DFT results

Cu3Au-type NbIr$_{3}$ (110) on a tetragonal Si$_{3}$Ge (112) [diamond structure (110)] substrate was studied in r2SCAN+rVV10 (remark: this method failed a lab check: work of separation), where its work of separation (WoS) equals 4.77 J m-2.
Within r2SCAN+rVV10, Fr$_{2}$CoMnS$_{4}$ (Fddd) is found to have a ΔE$_{hull}$ of 0.0 meV/atom, a density ρ of 4.86 g cm⁻³ and a formation energy with SOC of -1.025 eV/atom.
The (01$\bar{1}$) face of Rb$_{4}$SnO$_{4}$ (P$\bar{1}$) was studied in DFT (r2SCAN), where its E$_{surf}$ equals 0.28 J m-2.
Sc$_{6}$S$_{2}$Se$_{2}$Te$_{5}$ (C2/m) was studied in rVV10, where its minimum optical phonon frequency ω$_{min}$ at the Γ point (imaginary modes negative) equals 51.82 cm^-1.
Within r2SCAN+rVV10, Cs$_{3}$CdI$_{5}$ (Pnma) is found to have a Cs 5p orbital occupancy per atom of 6.0, an occupied Cs 5p band centre relative to the VBM of -7.34 eV, a Cd 4d orbital occupancy per atom of 10, an occupied Cd 4d band centre relative to the VBM of -7.80 eV, an I 5p orbital occupancy per atom of 5.7 and an occupied I 5p band centre relative to the VBM of -1.06 eV.
Within DFT (r2SCAN), ZrNbCAs (P$\bar{3}$m1) is found to have a modulus of elasticity in shear of 126 GPa, an E-modulus of 310 GPa, a Poisson's ratio ν of 0.23, a density ρ of 7.34 g cm⁻³, a bulk modulus B of 192 GPa and an elastic anisotropy (universal index) of 0.27.
Within an optimally tuned hybrid (PBE-based), AgGaTeS (Cc) is found to have a tuned short-range Hartree–Fock exchange fraction of 30.3 % and a Wannier spread Ω of the orbital used for tuning of 3.09 Å².
A neutral iridium vacancy (6-fold site) in Ir$_{3}$Ni$_{5}$Si$_{8}$ (Cm) (32-atom host supercell) was studied in DFT (PBEsol), where its near-Fermi-level density of states (DOS, window half-width ≈ 0.4 eV) equals 0.249 states/eV per atom.
Ag3PdF8 (R-3m) was studied in DFT (r2SCAN), where its spectral position of the reflectivity minimum equals 620 nm and its dip reflectance equals 15 %.
Hole-type charge carriers in Li$_{2}$ZnCl$_{4}$ (Fd$\bar{3}$m) was studied in HSE06+SOC, where its thermopower S with 1e+18 carriers/cm³ at 600 K equals 791 uV/K, its thermopower S with 1e+19 carriers/cm³ at 600 K equals 593 uV/K, its thermopower S with 1e+20 carriers/cm³ at 600 K equals 395 uV/K and its thermopower S with 1e+21 carriers/cm³ at 600 K equals 200 uV/K.
Within r2SCAN+rVV10, BaTm$_{2}$Se$_{4}$ (Pnma) (for T = 300 K) is found to have a phonon frequency below which 50% of the heat is carried of 39 cm^-1 and a phonon frequency below which 90% of the heat is carried of 91 cm^-1.
Within DFT (r2SCAN), Mn3Ru (Cmcm) is found to have an elastic modulus c$_{44}$ of 23.9 GPa, an elastic modulus c$_{55}$ of 78.2 GPa and an elastic modulus c$_{66}$ of 82.6 GPa.
Within DFT (r2SCAN), epsilon-VO(PO$_{4}$) (Cc) (for T = 300 K) is found to have a lattice contribution to the thermal conductivity of 5.4 W/mK, a k$_{L}$ (no isotope scattering) of 5.4 W/mK, a lattice thermal conductivity at a crystallite size of 100 nm of 4.0 W/mK, a lattice thermal diffusivity α$_{L}$ of 2.4 mm²/s, a volumetric heat capacity at constant volume of 2.28 MJ/(m³ K) and a heat-capacity-weighted relative anharmonic linewidth (% of phonon frequency) of 1.6.
SrCrSi4O10 (P4/ncc) was studied in r2SCAN+U, where its total magnetic moment per atom equals 0.00 μB per atom.
Within DFT (r2SCAN), LaGaGe (Cc) is found to have an average volume of lanthanum atoms by Bader partitioning of 23.6 Å^3, an average volume of gallium atoms by Bader partitioning of 21.2 Å^3 and an average volume of germanium atoms by Bader partitioning of 25.4 Å^3.
Cu$_{2}$HfTe$_{2}$Se (C2/m) (for T = 600 K) was studied in DFT (r2SCAN), where its κ$_{L}$ ∥ a (within one 100 nm grain) equals 0.73 W/mK, its b-axis κ$_{ph}$ within one 100 nm crystallite equals 1.3 W/mK and its κ$_{L}$ along c in a single 100 nm grain equals 0.56 W/mK.
Within DFT (r2SCAN), FeB-type YPt (Pnma) is found to have a ΔH$_{f}$ of -1.35 eV/atom. In experiments on it, the formation enthalpy is -208 kJ/mol (powder, direct synthesis calorimetry at 1473 K).
Pb$_{4}$Hg$_{2}$SeTe$_{5}$ (Cm) was studied in DFT (PBEsol) (remark: doubtful: the gap is so narrow that the bands may be inverted), where its directional harmonic mean hole mass ⟨1/m$_{h}$*⟩⁻¹ equals 0.290 m0.
Within r2SCAN+DMFT at 600 K, paramagnetic, NaCu$_{2}$ScF$_{8}$ (P4/mcc) is found to have a maximum root-mean-square z component of the instantaneous local moment in DMFT of 0.97 μ_B and a largest PM-state long-lived site magnetic moment along one axis calculated with DMFT of 0.94 μ_B.
Within PBEsol+DMFT at 600 K with a fixed double counting, paramagnetic, pyrite-type NiAs$_{2}$ (Pa$\bar{3}$) is found to have a DMFT spectral gap in the paramagnetic state of 0.0 eV, a ratio of the DMFT effective mass to the band mass of 1.07, a linear specific-heat coefficient γ (DMFT, per f.u.) of 2.0 mJ/(mol K²), a maximum root-mean-square z component of the instantaneous local moment in DMFT of 1.04 μ_B and a largest PM-state long-lived site magnetic moment along one axis calculated with DMFT of 0.02 μ_B. Measurements on NiAs2 (β, rammelsbergite, marcasite type, Pnnm) find a band gap of 0.05 eV (ceramic, approximate thermal gap from 400-500 K data, sintered sample, resistivity versus temperature).
Ca$_{2}$Rh$_{3}$In (R$\bar{3}$m) was studied in DFT (r2SCAN), where its volume per atom equals 19.1 Å³ per atom.
Within DFT (r2SCAN), RbBa$_{2}$Os$_{3}$O$_{12}$ (R$\bar{3}$m) is found to have a Rb 4p orbital occupancy per atom of 5.9, an occupied Rb 4p band centre relative to E$_{F}$ of -10.29 eV, a Ba 5p orbital occupancy per atom of 5.9, an occupied Ba 5p band centre relative to E$_{F}$ of -12.70 eV, an Os 5d orbital occupancy per atom of 5.0 and an occupied Os 5d band centre relative to E$_{F}$ of -5.75 eV.
Within DFT (PBEsol), MgCd$_{2}$Zn$_{2}$Te$_{5}$ (R3m) is found to have a minimum optical phonon frequency ω$_{min}$ at the Γ point (imaginary modes negative) of 21.81 cm^-1.
Ba$_{2}$EuNbO$_{6}$ (Fm$\bar{3}$m) was studied in hybrid DFT (HSE06), where its calculated bandgap equals 3.75 eV.
Within hybrid DFT (HSE06), YSiHBrF3 (Cmcm) is found to have a calculated minimum direct energy gap of 3.51 eV and a calculated band gap with SOC of 3.51 eV.
Within r2SCAN+rVV10, Sn$_{5}$Te$_{6}$ (C2/m) is found to have a modulus of elasticity in shear of 17.1 GPa, an E-modulus of 44.8 GPa, a Poisson's ratio ν of 0.31, a density ρ of 6.38 g cm⁻³, a bulk modulus B of 38.3 GPa and an elastic anisotropy (universal index) of 1.8.
Ti$_{2}$NbMo$_{3}$ (Cmmm) was studied in DFT (r2SCAN), where its CIE L* equals 78, its redness (a*) equals 1, its colour coordinate b* equals -1 and its colour coordinate C* (CIELAB) equals 1.
Within DFT (r2SCAN), ZrV (Fd$\bar{3}$m) is found to have a ΔH$_{f}$ of 0.06 eV/atom.
Within DFT (r2SCAN), Zr$_{2}$TiO$_{3}$ (P$\bar{6}$2m) is found to have a volume per atom of 12.2 Å³ per atom.
Within DFT (r2SCAN), SrRh$_{2}$(P$_{2}$O$_{7}$)$_{2}$ (P$\bar{1}$) is found to have an average volume of strontium atoms by Bader partitioning of 17.9 Å^3, an average volume of rhodium atoms by Bader partitioning of 11.6 Å^3, an average volume of phosphorus atoms by Bader partitioning of 2.8 Å^3 and an average volume of oxygen atoms by Bader partitioning of 14.3 Å^3.
Within r2SCAN+rVV10 with HSE06 band edges, Fd-3m C(100) on P63mc ZnO(10-10), fit 3 is found to have a VBO (C − ZnO) of 1.54 eV and a CBO (C − ZnO) of 4.32 eV.
In2Al4P3Sb3 (P3m1) (-2% biaxial strain in the (0001) plane) was studied in SG4, where its volume per atom equals 25.3 Å³ per atom.